Simulation summary

- Cu2Ag in I4/mmm: DFT-r2SCAN volume 13.4 Å³/atom
- C6H12Li2O12S2 in P-1: r2SCAN+rVV10 bulk over shear modulus 2.06, longitudinal sound speed 5.01 km/s, transverse sound speed 2.72 km/s, mean sound speed 3.03 km/s, Debye temperature 437 K, minimum lattice thermal conductivity 1.4 W/(m K)
- Al2Ir2CoVTi2 in P-4m2: DFT-r2SCAN (remark: metallic, and in good metals electrons carry most of the heat) bulk over shear modulus 1.74, longitudinal sound speed 6.09 km/s, transverse sound speed 3.47 km/s, mean sound speed 3.86 km/s, Debye temperature 476 K, minimum lattice thermal conductivity 1.2 W/(m K)
- Pd3Ca2Ge4Si in P-4m2: DFT-r2SCAN mean Bader basin volume (Ca) 13.6 Å³, mean Bader basin volume (Pd) 21.3 Å³, mean Bader basin volume (Ge) 19.0 Å³, mean Bader basin volume (Si) 18.1 Å³
- CoF2 (cobalt(II) fluoride) in Fm-3m: r2SCAN+U Neel temperature 6.5 K, mean field temperature 17 K, Curie Weiss temperature -62 K, magnon bandwidth 4.2 meV, fastest magnon speed 1.4 km/s; vs expt.: CoF2 (P42/mnm): Néel temperature = 37.7 K (specific heat anomaly); CoF2 (rutile, P42/mnm): Curie-Weiss temperature = -52.7 K (magnetic susceptibility)
- cubic perovskite cesium magnesium fluoride: r2SCAN shifted to the HSE06 gap refractive index at long wavelengths 1.54, electronic permittivity 2.36, refractive index at 589 nm 1.55, Abbe number 95, onset of direct absorption at 1 per μm 9.10 eV, calculated onset above band gap 0.01 eV
- (10-10)-oriented wurtzite gallium arsenide surface: DFT-r2SCAN surface energy 0.61 J/m2; vs expt.: GaAs (F-43m): surface energy = 0.87 J/m² ((110) face, fracture energy, fracture experiments)
- cubic perovskite lead metastannate: DFT (LDA) mean electron mass 0.23 m_e
- AuNi4Sc in F-43m: DFT-r2SCAN bulk modulus 179 GPa
- ReInBa2O6 in Fm-3m: DFT-r2SCAN unscreened plasma energy of free electrons 1.66 eV, lowest plasmon 0.87 eV, width of clear window above plasmon 2.69 eV, sunlight absorbed by an opaque piece 83 %, daylight through a 10 nm film 95 %, mean interband ε2 from 800 to 2500 nm 0.11
- (110)-oriented gamma-manganese tetraphosphide surface, outermost layer P, subsurface P and MnP, from the bulk band edges: DFT-HSE06 surface electron affinity 3.72 eV
- OsNiTa in P2_1/m: r2SCAN, intrinsic part, bands filled at 300 K spin Hall conductivity in r2SCAN 164 ħ/e S/cm, spin Hall conductivity in r2SCAN with the spin along its own flow 329 ħ/e S/cm
- Ge9Si5 in Imm2, substitutional phosphorus on the germanium site (site 1 of 9), 1 in every 18 substituted: BLYP (remark: doubtful: it includes the strain energy of another functional's geometry) substitution energy 0.55 eV
- NbTi4N2 in R-3m: DFT-r2SCAN magnetisation 0.12 T, spin polarisation at Fermi level -9 %
- PuAg3I2F6 in C2/m: r2SCAN+U mean Bader charge (Ag) 0.53 e, mean Bader charge (Pu) 2.93 e, mean Bader charge (I) -0.25 e, mean Bader charge (F) -0.67 e
- RbCO2N5 in Cc: DFT-r2SCAN refractive indices for light polarised (at θ = 28° from z and φ = 180° from x) 1.491, refractive indices for light polarised (along b) 1.571, refractive indices for light polarised (at θ = 62° from z and φ = 0° from x) 1.599
- HfPbS3 in Pnma: r2SCAN shifted to the HSE06 gap refractive index at long wavelengths 2.78, electronic permittivity 7.73, refractive index at 589 nm 3.05, birefringence at long wavelengths 0.115, birefringence at 589 nm 0.166, onset of direct absorption at 1 per μm 2.62 eV
- zinc-blende GaP in F-43m: DFT-HSE06 lattice thermal conductivity in its best direction at 300 K by the Boltzmann equation in HSE06 106.38 W/(m K)
- Pd3YSi2 in C2/m: DFT-r2SCAN volume 16.6 Å³/atom
- KNbS2 in P63/mmc: r2SCAN+rVV10 density 4.09 g/cm³, energy above competing phases 5 meV/atom, cohesive energy 4.88 eV/atom
- TcNa3KO5 in C2/m: DFT-r2SCAN energy above hull 0.0 meV/atom, cohesive energy 4.24 eV/atom, density 3.29 g/cm³
- CoLi4SbO6 in C2: r2SCAN+U net moment 0.00 μB/atom
- NiCo in Pnma: DFT-r2SCAN net moment 1.30 μB/atom; vs expt.: NiCo (alloy, Fm-3m): saturation moment per atom = 1.235 μB (magnetic induction)
- SnInMg6 in P-6m2: AM05 volume 22.2 Å³/atom
- AuAg2Ca6 in Immm: DFT-r2SCAN states at Fermi level with spin-orbit coupling 0.77 per eV per atom
- ZnAs2 (zinc diarsenide) in P4_32_12, substitutional sulfur on the arsenic site, 8b lattice site, (x, y, z) = (0.0, 0.98, 0.87), growth limit where this defect forms most easily: r2SCAN with HSE06 band edges formation energy with Fermi level at valence band top (charge +1) 0.75 eV, formation energy with Fermi level at valence band top (charge 0) 1.83 eV, formation energy with Fermi level at valence band top (charge -1) 3.19 eV
- TcRe3 in P6_3/mmc: DFT-r2SCAN reflectance (450 nm) 57 %, reflectance (550 nm) 57 %, reflectance (633 nm) 57 %, reflectance (650 nm) 57 %
- Rb7Mg3Os2Ta2O12F9 in P4/nmm: DFT-r2SCAN shear modulus 86 GPa, Young's modulus 209 GPa
- Cd3NaRbS4 in Cm: r2SCAN+rVV10 electron density of states mass 0.24 m_e, effective density of conduction states at 300 K 3e+18 per cm³, distance to the next conduction band 1.70 eV, hole mass 1.7 m_e, hole density of states mass 5.3 m_e, effective density of valence states at 300 K 3.1e+20 per cm³
- Ga2BaGe2O8 in P2_1/c: Boltzmann equation in r2SCAN share of the lattice thermal conductivity that is tunnelling between modes at 300 K by the Boltzmann equation in r2SCAN 14.69 %, mean width of the phonons, as a share of their frequency, at 300 K by the Boltzmann equation in r2SCAN 1.99 %
- InBaP in Pnma, absolute temperature 300 K: r2SCAN+rVV10 cubic forces at classical thermal displacements percent of harmonic 21, four phonon percent of heat carrying phonons scattering 5, tunnelling percent of conductivity 3
- Cs2Hg2Br2I3Cl in Pm, -0.8% uniaxial strain along [001]: DFT-HSE06 (remark: doubtful: it relaxed to a cell whose proportions differ from the given one's by over 8%) volume 48.6 Å³/atom